Computed values

RhPt$_4$Au$_4$ [#139] was studied in PBEsol+DMFT, where its Sommerfeld coefficient equals 27.441 mJ/(mol K²).
Within PBEsol+DMFT, V4GaC2As [P-6m2] is found to have a Sommerfeld coefficient of 12.208 mJ/(mol K²).
Within r2SCAN+rVV10, SnBi$_3$ [#25] is found to have a convex hull distance ΔE$_{hull}$ of 67 meV per atom, an E$_{coh}$ of 2.71 eV per atom, a D(E$_F$) of 0.41 per eV per atom, an unrenormalized Sommerfeld coefficient γ$_0$ of 3.92 mJ/(mol K²), a density of 9.29 g cm⁻³ and a ΔE$_f$ with SOC of 0.080 eV per atom.
Within PBEsol+DMFT, VPt$_5$ [#65] is found to have a Sommerfeld coefficient of 28.050 mJ/(mol K²).
Within PBEsol+DMFT, Ru2IrCo3Ni2 [Pmmm] (-1.5% biaxial strain in the (001) plane) is found to have a Sommerfeld coefficient of 77.392 mJ/(mol K²).
ThNiSn [#216] (element: Ni) was studied in r2SCAN, harmonic, at constant volume, where its constant-volume heat capacity at 298 K (r2SCAN, harmonic approximation) equals 72.6 J/(mol K).
Ag$_2$CuAl [#99] was studied in r²SCAN, where its convex hull distance ΔE$_{hull}$ equals 69 meV per atom, its E$_{coh}$ equals 3.36 eV per atom, its D(E$_F$) equals 0.24 per eV per atom, its unrenormalized Sommerfeld coefficient γ$_0$ equals 2.28 mJ/(mol K²) and its density equals 8.40 g cm⁻³.
Within PBEsol+DMFT, Fe$_3$S [#82] is found to have a Sommerfeld coefficient of 52.28 mJ/(mol K²).
Within r²SCAN, KCuTiSeS$_2$ [#11] is found to have a convex hull distance ΔE$_{hull}$ of 1 meV per atom, an E$_{coh}$ of 4.24 eV per atom, a D(E$_F$) of 0.08 per eV per atom, an unrenormalized Sommerfeld coefficient γ$_0$ of 1.08 mJ/(mol K²) and a density of 3.79 g cm⁻³.
Within r²SCAN, ZrRhGa4 [Cmcm] is found to have a convex hull distance ΔE$_{hull}$ of 107 meV per atom, an E$_{coh}$ of 4.27 eV per atom, a D(E$_F$) of 0.34 per eV per atom, an unrenormalized Sommerfeld coefficient γ$_0$ of 4.74 mJ/(mol K²) and a density of 7.87 g cm⁻³.
FeCo$_3$ [#74] was studied in r²SCAN, where its convex hull distance ΔE$_{hull}$ equals 3 meV per atom, its E$_{coh}$ equals 4.82 eV per atom, its D(E$_F$) equals 0.66 per eV per atom, its unrenormalized Sommerfeld coefficient γ$_0$ equals 6.20 mJ/(mol K²) and its density equals 8.64 g cm⁻³.
Ba2RhTaO6 [Fm-3m] was studied in r²SCAN, where its softest optical mode frequency at q = 0 (negative if unstable) equals 125.1 1/cm, its orientation-averaged linear thermal expansion coefficient α$_L$(300 K) equals 7.163 ppm/°C, its overall Grueneisen parameter (T = 300 K) equals 1.535, its heat capacity C$_p$ at 300 K equals 202.3 J/(mol K) and its S at 298.15 K equals 220.8 J/(mol K).
Au2Bi [Fd-3m] was studied in r²SCAN, where its superconducting gap parameter Δ equals 0.48 meV, its relative width of the superconducting gap distribution equals 53 %, its London length λ$_L$ equals 64 nm, its superconducting coherence length equals 180 nm, its electronic heat capacity coefficient renormalised by electron-phonon coupling equals 3.2 mJ/(K² mol of formula units) and its spin-summed density of states at the Fermi energy equals 0.21 per eV per atom. In experiments on Au2Bi (Fd-3m), the Sommerfeld coefficient is 2.301 mJ/(mol K²) (by low-temperature heat capacity, on a single crystal).
Within r²SCAN, LaCu$_2$Al [#166] is found to have a convex hull distance ΔE$_{hull}$ of 6 meV per atom, an E$_{coh}$ of 4.17 eV per atom, a D(E$_F$) of 0.67 per eV per atom, an unrenormalized Sommerfeld coefficient γ$_0$ of 6.28 mJ/(mol K²) and a density of 6.13 g cm⁻³.
C$_6$H$_{14}$Cl$_4$N$_4$ [#58] was studied in r2SCAN+rVV10, where its vibrational entropy S$_{vib}$ at T = 50 K equals 31 J/(mol K), its vibrational entropy S$_{vib}$ at T = 100 K equals 95 J/(mol K), its vibrational entropy S$_{vib}$ at T = 200 K equals 213 J/(mol K), its vibrational entropy S$_{vib}$ at T = 298 K equals 311 J/(mol K), its vibrational entropy S$_{vib}$ at T = 600 K equals 552 J/(mol K) and its vibrational entropy S$_{vib}$ at T = 1000 K equals 795 J/(mol K).
CsNbO$_3$ [#14] was studied in r²SCAN, where its heat capacity C$_v$ at 50 K equals 30.0 J/(mol K), its heat capacity C$_v$ at 100 K equals 54.5 J/(mol K), its heat capacity C$_v$ at 200 K equals 84.0 J/(mol K), its heat capacity C$_v$ at 298 K equals 99.5 J/(mol K), its heat capacity C$_v$ at 600 K equals 116.5 J/(mol K) and its heat capacity C$_v$ at 1000 K equals 121.5 J/(mol K).
Within r²SCAN, La$_2$Co$_2$Ni [#12] is found to have a convex hull distance ΔE$_{hull}$ of 68 meV per atom, an E$_{coh}$ of 4.46 eV per atom, a D(E$_F$) of 0.65 per eV per atom, an unrenormalized Sommerfeld coefficient γ$_0$ of 7.60 mJ/(mol K²) and a density of 7.71 g cm⁻³.
Within r²SCAN, YNiAl [Pnma] is found to have a convex hull distance ΔE$_{hull}$ of 0.0 meV per atom, an E$_{coh}$ of 4.72 eV per atom, a D(E$_F$) of 0.50 per eV per atom, an unrenormalized Sommerfeld coefficient γ$_0$ of 3.51 mJ/(mol K²) and a density of 5.36 g cm⁻³.
CuRhSe$_4$ [#12] was studied in r²SCAN, where its convex hull distance ΔE$_{hull}$ equals 90 meV per atom, its E$_{coh}$ equals 3.50 eV per atom, its D(E$_F$) equals 0.26 per eV per atom, its unrenormalized Sommerfeld coefficient γ$_0$ equals 3.72 mJ/(mol K²) and its density equals 6.79 g cm⁻³.
Sr2Pd3AuSb4 [P-4m2] was studied in r²SCAN, where its convex hull distance ΔE$_{hull}$ equals 31 meV per atom, its E$_{coh}$ equals 3.72 eV per atom, its D(E$_F$) equals 0.36 per eV per atom, its unrenormalized Sommerfeld coefficient γ$_0$ equals 8.5 mJ/(mol K²), its density equals 8.17 g cm⁻³ and its ΔE$_f$ with SOC equals -0.772 eV per atom.
Ti$_6$AuGa$_5$ [#71] was studied in r²SCAN, where its convex hull distance ΔE$_{hull}$ equals 0.0 meV per atom, its E$_{coh}$ equals 4.33 eV per atom, its D(E$_F$) equals 0.45 per eV per atom, its unrenormalized Sommerfeld coefficient γ$_0$ equals 12.8 mJ/(mol K²), its density equals 7.33 g cm⁻³ and its ΔE$_f$ with SOC equals -0.531 eV per atom.
CuAuAl2Te4 [I-4] was studied in r2SCAN+rVV10, where its vibrational entropy S$_{vib}$ at T = 50 K equals 62.4 J/(mol K), its vibrational entropy S$_{vib}$ at T = 100 K equals 138.4 J/(mol K), its vibrational entropy S$_{vib}$ at T = 200 K equals 248.0 J/(mol K), its vibrational entropy S$_{vib}$ at T = 298 K equals 321.6 J/(mol K), its vibrational entropy S$_{vib}$ at T = 600 K equals 456.0 J/(mol K) and its vibrational entropy S$_{vib}$ at T = 1000 K equals 557.6 J/(mol K).
CuAu$_4$Sn [#47] was studied in r²SCAN, where its convex hull distance ΔE$_{hull}$ equals 89 meV per atom, its E$_{coh}$ equals 3.45 eV per atom, its D(E$_F$) equals 0.28 per eV per atom, its unrenormalized Sommerfeld coefficient γ$_0$ equals 3.90 mJ/(mol K²), its density equals 15.01 g cm⁻³ and its ΔE$_f$ with SOC equals 0.029 eV per atom.
Within r2SCAN+rVV10, HfGeTe [#129] is found to have a convex hull distance ΔE$_{hull}$ of 0.0 meV per atom, an E$_{coh}$ of 5.20 eV per atom, a D(E$_F$) of 0.19 per eV per atom, an unrenormalized Sommerfeld coefficient γ$_0$ of 1.35 mJ/(mol K²), a density of 9.17 g cm⁻³ and a ΔE$_f$ with SOC of -0.778 eV per atom. As measured, HfGeTe (P4/nmm) has a density of 9.88 g/cm³ (tetragonal, X-ray density).
RbMo3S3 [P63/m, #176] was studied in r²SCAN, where its convex hull distance ΔE$_{hull}$ equals 0.0 meV per atom, its E$_{coh}$ equals 4.74 eV per atom, its D(E$_F$) equals 0.007 per eV per atom, its unrenormalized Sommerfeld coefficient γ$_0$ equals 0.112 mJ/(mol K²) and its density equals 4.92 g cm⁻³.
a-AgGeTeSe (atomic ratio Ag:Ge:Te:Se = 13:16:42:29) was studied in r2SCAN+rVV10 (remark: a learned potential made the glass), where its vibrational entropy (300 K) equals 5.59 k_B per atom and its zero-point energy equals 21.0 meV per atom.
Within PET-OMAD-S (machine-learned potential), Ga$_2$AlPAs$_2$ [#8] is found to have a softest optical mode frequency at q = 0 (negative if unstable) of 76.12 1/cm, an orientation-averaged linear thermal expansion coefficient α$_L$(300 K) of 4.238 ppm/°C, an overall Grueneisen parameter (T = 300 K) of 0.521, a heat capacity C$_p$ at 300 K of 135.18 J/(mol K) and a S at 298.15 K of 181.26 J/(mol K).
FeCuSb$_6$ [#12] was studied in r²SCAN, where its convex hull distance ΔE$_{hull}$ equals 64 meV per atom, its E$_{coh}$ equals 2.91 eV per atom, its D(E$_F$) equals 0.34 per eV per atom, its unrenormalized Sommerfeld coefficient γ$_0$ equals 6.40 mJ/(mol K²), its density equals 7.19 g cm⁻³ and its ΔE$_f$ with SOC equals 0.067 eV per atom.
ScIr$_6$Si$_4$ [#187] was studied in r²SCAN, where its convex hull distance ΔE$_{hull}$ equals 8 meV per atom, its E$_{coh}$ equals 6.81 eV per atom, its D(E$_F$) equals 0.27 per eV per atom, its unrenormalized Sommerfeld coefficient γ$_0$ equals 7.0 mJ/(mol K²), its density equals 13.75 g cm⁻³ and its ΔE$_f$ with SOC equals -0.833 eV per atom.
Within r2SCAN+U, MgMnSi$_2$O$_6$ [#15] is found to have a vibrational entropy S$_{vib}$ at T = 50 K of 7 J/(mol K), a vibrational entropy S$_{vib}$ at T = 100 K of 32 J/(mol K), a vibrational entropy S$_{vib}$ at T = 200 K of 96 J/(mol K), a vibrational entropy S$_{vib}$ at T = 298 K of 155 J/(mol K), a vibrational entropy S$_{vib}$ at T = 600 K of 291 J/(mol K) and a vibrational entropy S$_{vib}$ at T = 1000 K of 408 J/(mol K).
TaV$_2$Ru$_3$ [#123] was studied in r²SCAN, where its convex hull distance ΔE$_{hull}$ equals 47 meV per atom, its E$_{coh}$ equals 6.37 eV per atom, its D(E$_F$) equals 0.74 per eV per atom, its unrenormalized Sommerfeld coefficient γ$_0$ equals 10.50 mJ/(mol K²), its density equals 11.44 g cm⁻³ and its ΔE$_f$ with SOC equals -0.337 eV per atom.
Within r²SCAN, Ta$_4$NbW$_3$ [#47] is found to have a convex hull distance ΔE$_{hull}$ of 15 meV per atom, an E$_{coh}$ of 7.84 eV per atom, a D(E$_F$) of 0.89 per eV per atom, an unrenormalized Sommerfeld coefficient γ$_0$ of 16.80 mJ/(mol K²), a density of 16.63 g cm⁻³ and a ΔE$_f$ with SOC of -0.065 eV per atom.